Simulation summary

Tl2TcBr5Cl (I4mm) by r²SCAN+rVV10 -> NN Tc–Cl separation 2.35 Å, NN Tc–Br separation 2.49 Å, NN Tl–Br separation 3.57 Å
monoclinic K$_2$FeF$_5$·H$_2$O (C2/c) by r²SCAN+U -> T$_{MFA}$ 6.2 K, θ$_{CW}$ -7.5 K, energy width of the spin-wave spectrum 0.70 meV, highest magnon speed 0.41 km s⁻¹, minimum magnon velocity v$_{min}$ 0.02 km s⁻¹
tetragonal Co$_2$B (dicobalt boride) (I4/mcm) by DFT (LDA) -> density of states within about 0.2 eV of the Fermi energy 1.084 states/eV per atom, spin polarization ratio near the Fermi energy -49.92 %, maximum local spin moment 0.880 Bohr magnetons [observed: ordered moment = 0.764 μB (for Co, saturation magnetization)]
monoclinic Zn$_3$SeS$_2$ (Cc) by DFT-r2SCAN -> Fröhlich α$_e$ 0.48, Fröhlich polaron binding energy for electrons 18.5 meV, phonon-renormalised electron mass (Fröhlich polaron) 0.186 m0, dimensionless Fröhlich parameter α (holes) 1.00, hole Fröhlich polaron binding energy E$_{pol}$ 38.6 meV, optical dielectric constant entering the Fröhlich polaron model 5.76
orthorhombic Mg$_2$ZnO$_3$ (magnesium zinc oxide) (Cmc2$_1$), oxygen self-interstitial, in the growth regime where the defect forms most readily by r²SCAN with HSE06 band edges (remark: further charges may be stable) -> formation energy at the VBM for charge state +1 1.87 eV, formation energy at the VBM for charge state 0 2.53 eV, formation energy at the VBM for charge state -1 5.91 eV, formation energy at the VBM for charge state -2 9.29 eV
tetragonal RbInS$_2$ (rubidium indium sulfide) (I-4m2) by DFT-PBEsol -> heat of formation -0.92 eV per atom
triclinic Na$_2$AgPdCl$_6$ (sodium silver palladium chloride) (P1) by DFT-r2SCAN -> V$_{zz}$(Ag) -4.92 ×10²¹ V/m², asymmetry parameter of the electric field gradient at Ag 0.21
monoclinic Y$_2$PdZn$_2$ intermetallic (C2/m) by DFT-r2SCAN -> V$_{zz}$(Pd) 9.59 ×10²¹ V/m², asymmetry parameter of the electric field gradient at Pd 0.08, absolute value of eQV_zz/h at the palladium nucleus 153 MHz, highest-frequency Pd NQR line 45.9 MHz